Computed values

When a bismuth-on-cadmium substitution (Bi(Cd)) (site 2 of 3) in ZnCd5O6 (C2/m) (with 5% bismuth) is calculated with PBEsol, the calculated largest Eg near the Fermi energy is 0.583 eV and the calculated energy of the lowest unoccupied state relative to the highest occupied state is 0.000 eV. Experiment gives ZnCd5O6 (alloy, Fm-3m) a band gap of 1.09 eV (film, ARPES). We ran HSE06 on CuPN2 (I-42d) and found that its calculated largest Eg near the Fermi energy is 3.315 eV and its calculated energy of the lowest unoccupied state relative to the highest occupied state is 3.315 eV. When a neutral vacancy on the selenium sublattice (V(Se)) (site 2 of 7) in Sn3HfSSe7 (P3m1) (cell size N_atoms = 36) is calculated with r²SCAN+D3(BJ) (remark: doubtful: the moment doesn't fit the electron count, so bands are partly filled on this k-mesh), the calculated largest Eg near the Fermi energy is 0.517 eV and the calculated energy of the lowest unoccupied state relative to the highest occupied state is 0.000 eV. When TlCu2BiCl6 (R-3) is calculated with SCAN0, the calculated largest Eg near the Fermi energy is 4.187 eV and the calculated energy of the lowest unoccupied state relative to the highest occupied state is 4.187 eV. We ran DD-r²SCANH on a barium-on-yttrium substitution (Ba(Y)) in YScO3 (yttrium orthoscandate) (Imma) (with 12.5% barium) and found that its calculated largest Eg near the Fermi energy is 3.997 eV, its calculated energy of the lowest unoccupied state relative to the highest occupied state is 2.362 eV, its net spin magnetic moment per cell is 1 Bohr magnetons and its largest local magnetic moment (spin contribution) is 0.814 Bohr magnetons. When YScO3 (phase not stated) is measured, the band gap is 5.8 eV (film, co-sputtered on Ge). When Sn2Be2P3As (C2) is calculated with HSE06, the calculated largest Eg near the Fermi energy is 1.524 eV and the calculated energy of the lowest unoccupied state relative to the highest occupied state is 1.524 eV.